Calculated properties

Compound	Symmetry	Case	Functional	Remark	Result	observed
Y₅Zn₄In	P4/mmm	-	r2SCAN meta-GGA	-	PDOS(E_F) of yttrium 4d orbitals per eV per atom of Y 1.33; PDOS(E_F) of zinc 3d orbitals per eV per atom of Zn 0.023; PDOS(E_F) of indium 5s orbitals per eV per atom of In 0.044; PDOS(E_F) of indium 5p orbitals per eV per atom of In 0.26	-
P2₁3 RuSi (100)/R3m InSe (0001) interface	-	-	r²SCAN+rVV10	-	work of separation (WoS) 0.80 J m-2; shortest nearest-neighbor distance across the interface 2.47 Å; interface dipole Δ 0.32 eV	-
Ba₂ZrTiN₄	P4mm	-	HSE06+SOC	-	900 K conductivity-to-relaxation-time ratio (undoped) 0.00012 ×10¹⁸ per Ω m s	-
AuTeI	P21/c	-	r2SCAN meta-GGA	-	a 7.676 Å; lattice parameter b 7.826 Å; c 7.300 Å; lattice parameter β 105.89 °	a = 7.313, b = 7.624, c = 7.255 Å (crystal structure determination, on the paper's own axes)
C₁₂H₂₂O₂	P2₁	-	r²SCAN+rVV10	-	ΔE_hull 105 meV/atom; cohesive energy (E_coh) 4.39 eV atom⁻¹; theoretical density 1.17 g/cm^3	-
Ba₆Sr₈Ca	R-3	-	r2SCAN meta-GGA	-	electric field gradient (EFG) V_zz at barium nuclei 3.21 ×10²¹ V/m²; Ba quadrupolar asymmetry parameter η_Q 0.58; absolute value of the nuclear quadrupole coupling constant of barium 18.3 MHz; Ba NQR frequency ν_NQR (highest line) 9.66 MHz; electric field gradient (EFG) V_zz at calcium nuclei -0.27 ×10²¹ V/m²; Ca quadrupolar asymmetry parameter η_Q 0.00	-
TlSbP₂Se₆	P2₁	-	r²SCAN+rVV10 and r²SCAN	-	elastic constant C46 2.9 GPa	-
RbSb₄F₁₃	I4/m	-	r²SCAN+rVV10	-	ΔE_hull 71 meV/atom; cohesive energy (E_coh) 3.86 eV atom⁻¹; theoretical density 4.78 g/cm^3; E_form (SOC) -2.540 eV atom⁻¹	-
simple cubic Bi	-	-	r²SCAN+rVV10	-	mean atomic volume 33.8 A^3/atom	Bi (R-3m): volume 35.07 Å³/atom (78 K, diffraction)
TiSn3O8	Immm	Ti vacancy	r²SCAN with HSE06 band edges	further charges may be stable	charge-state transition level (−3/−4) referenced to the VBM 1.98 eV; charge-state transition level (−3/−4) under the CBM 1.79 eV	-
V₄WPt₅	P4/mmm	-	r2SCAN meta-GGA	-	bulk elastic modulus 222 GPa	-
CeAgP₄O₁₂	P2₁/c	-	r²SCAN+U	-	Pugh ratio (K/G) 1.72; longitudinal elastic wave velocity (v_l) 4.83 km s⁻¹; shear wave velocity 2.76 km s⁻¹; Debye sound velocity v_D 3.07 km s⁻¹; T_Debye 384 K; minimal lattice thermal conductivity (k_min) 1.0 W/mK	-
F-43m AlAs (110) deposited on I-42d CuAlSe₂ (110), fit 3	-	-	r²SCAN+rVV10 with dielectric-dependent hybrid r²SCAN band edges	this method missed its lab check	E_v(AlAs) - E_v(CuAlSe₂) 0.20 eV; E_c(AlAs) - E_c(CuAlSe₂) -0.12 eV	-
NiIr3B3	R-3	-	r2SCAN meta-GGA	-	absolute value of the nuclear quadrupole coupling constant of boron 0.682 MHz; B NQR frequency ν_NQR (highest line) 0.351 MHz	-
Pd₈Ge₂Bi	C2/m	-	r2SCAN meta-GGA	-	elastic constant C44 56.4 GPa; elastic constant C55 27.5 GPa; elastic constant C66 62.9 GPa; elastic constant C15 -10.8 GPa; elastic constant C25 3.8 GPa; elastic constant C35 -4.0 GPa	-
CrPd₂Au₆	C2/m	-	r2SCAN meta-GGA	-	magnitude of m_s(Cr) with SOC 3.68 Bohr magnetons	-
Mg₂Ag₈Ga	C2/m	-	r2SCAN meta-GGA	-	enthalpy of formation -0.08 eV atom⁻¹	-
La₆CrGe₂S₁₄	P1	-	r2SCAN meta-GGA	-	bulk elastic modulus 63 GPa	-
Zr2Rh3Sn2	R3m	119Sn Mössbauer spectrum	r2SCAN meta-GGA	-	mean isomer shift δ with respect to CaSnO₃ or SnO₂ 1.45 mm/s	-
Na₂Li₂CoTeO₆	C2	-	r²SCAN+U	-	conduction-band density-of-states effective mass 0.55 m0; effective density of states at the conduction band edge at 300 K 1e+19 per cm³; separation between the lowest conduction band and the next one of the same spin 0.99 eV; hole effective mass m_p* 6.0 m0; m_h* (DOS) 9.2 m0; effective density of states in the valence band at 300 K 6.9e+20 per cm³	-
LaAuF₆	Fm-3m	-	r2SCAN meta-GGA	-	enthalpy of formation -2.54 eV atom⁻¹	-
GdFe₀.₂₅Ni₀.₇₅O₃	Pnma	chemically disordered alloy	r²SCAN+U	-	mixing energy 5.1 meV/atom; regular-solution coefficient of the mixing energy 0.135 eV per shared site; total spin moment per atom 1.80 μB per atom; theoretical density 7.91 g/cm^3; volume expansion relative to Vegard's rule 0.3 %	-
C24H34Cl2N4NiO4P2S4	P-1	-	r²SCAN+rVV10	-	enthalpy of formation -0.25 eV atom⁻¹	-
CsOH·2H₂O	Pca2₁	(100) surface, outermost layer OH, subsurface H and OH	r2SCAN meta-GGA	-	surface energy per unit area 0.29 J m-2	-
AgBiS₂	R-3m	-	r2SCAN meta-GGA	-	percent change in lattice parameter a per 1% change in volume 0.25; axial strain ε_c (%) at a volume strain of 1% 0.50	-
Hf₂ZrNiCu₂Ga₃	Amm2	-	r2SCAN meta-GGA	-	absolute value of the nuclear quadrupole coupling constant of zirconium 35.0 MHz; Zr NQR frequency ν_NQR (highest line) 10.1 MHz; electric field gradient (EFG) V_zz at nickel nuclei -2.59 ×10²¹ V/m²; Ni quadrupolar asymmetry parameter η_Q 0.03; absolute value of the nuclear quadrupole coupling constant of nickel 10.1 MHz; Ni NQR frequency ν_NQR (highest line) 5.06 MHz	-
Ba3Zr on amorphous HfO2	-	-	r2SCAN meta-GGA	a learned potential made the glass	workfunction of the detached gate metal 2.41 eV	-
TaReSi4	P4/mmm	-	r2SCAN meta-GGA	-	shear modulus 171 GPa; Young's modulus of elasticity 407 GPa	-
Ba₁₄Ag₁₄Sb₁₃P	P-6	-	HSEsol	-	theoretical bandgap 0.46 eV	-
orthorhombic CoSe₂	Pnnm	(010) surface, outermost layer Se, subsurface Co	r2SCAN meta-GGA	-	WF 4.88 eV	-
MgHfIrIn	P4mm	-	r2SCAN meta-GGA	-	absolute value of the nuclear quadrupole coupling constant of hafnium 1075 MHz; Hf NQR frequency ν_NQR (highest line) 230 MHz; electric field gradient (EFG) V_zz at indium nuclei -1.04 ×10²¹ V/m²; In quadrupolar asymmetry parameter η_Q 0.00; absolute value of the nuclear quadrupole coupling constant of indium 19.4 MHz; In NQR frequency ν_NQR (highest line) 3.23 MHz	-
BaCaSi	Pnma	-	HSE06+SOC	-	Seebeck coefficient S of the undoped material at 600 K -329 uV/K; Seebeck coefficient S of the undoped material at 900 K -242 uV/K	-